Compound & Space group & Case & Method & Remark & Atomic volume [Å³/atom] & expt. \\
\hline
NaClO$_3$ & R3m & - & r2SCAN meta-GGA & - & 14.5 & NaClO3 (P21/c): volume 14.67 Å³/atom (diffraction) \\
BaSeS & P213 & - & r2SCAN meta-GGA & - & 35.3 & - \\
HfTiC & R3m & - & DFT (PBEsol) & - & 14.4 & - \\
BaZr(BO3)2 & R-3 & - & r²SCAN+rVV10 & - & 12.9 & BaZr(BO3)2 (R3c): volume 13.07 Å³/atom (diffraction) \\
CrVO$_3$ & R3c & - & r²SCAN+U & - & 9.9 & - \\
scheelite-type ZrSiO$_4$ & - & - & rigid-ion Morse (force field) & - & 9.9 & volume 9.81 Å³/atom (diffraction) \\
fcc La & Fm-3m & - & DFT-LDA & - & 31.8 & volume 37.03 Å³/atom (diffraction) \\
Pb$_4$AlSb$_3$O$_{13}$ & R3m & - & r2SCAN meta-GGA & - & 13.5 & - \\
Rb$_2$Lu$_2$HfO$_6$ & Cm & - & r²SCAN+rVV10 & - & 16.9 & - \\
RhTe & Fm-3m & - & r2SCAN meta-GGA & - & 20.2 & RhTe (P63/mmc): volume 19.51 Å³/atom (diffraction) \\
NiAl$_2$ & P-3m1 & - & EAM (force field) & doubtful: it relaxed to a cell whose proportions differ from the given one's by over 8% & 14.8 & - \\
rock-salt SrO & Fm-3m & - & HSEsol & - & 16.6 & volume 17.19 Å³/atom (298 K, diffraction) \\
Cu & Fm-3m & - & DFT-LDA & - & 11.0 & volume 11.81 Å³/atom (diffraction) \\
K$_2$Li$_2$Th$_3$P$_4$ & P-3m1 & - & r²SCAN+rVV10 & - & 26.8 & - \\
InBSbP & P3m1 & - & PET-OMAD-S (machine-learned potential) & - & 19.5 & - \\
TaWMoN$_3$ & P3m1 & - & SevenNet-0 (machine-learned potential) & - & 10.6 & - \\
BaIr2P2 & I4/mmm & - & r2SCAN meta-GGA & - & 20.0 & volume 19.58 Å³/atom (diffraction) \\
c-BAs & - & (001) plane strained biaxially by -1.5% & DFT (PBEsol) & - & 13.3 & unstrained BAs (F-43m): volume 13.63 Å³/atom (diffraction) \\
Mg2ThI6 & P3m1 & - & r²SCAN+rVV10 & - & 35.1 & - \\
Ca$_3$NSb & Pm-3m & - & PET-OMAD-S (machine-learned potential) & - & 22.1 & volume 22.87 Å³/atom (diffraction) \\
WRu$_2$Pt & Fm-3m & - & PET-MAD-S 1.6 (machine-learned potential) & - & 14.7 & - \\
B2 CoAl & - & - & DFT (PBE) & - & 11.6 & - \\
T1-Mo$_5$Si$_3$ & - & - & r2SCAN meta-GGA & - & 14.2 & volume 14.17 Å³/atom (diffraction) \\
Cs$_2$PdCl$_2$F$_4$ & I4/mmm & - & r2SCAN meta-GGA & - & 22.7 & - \\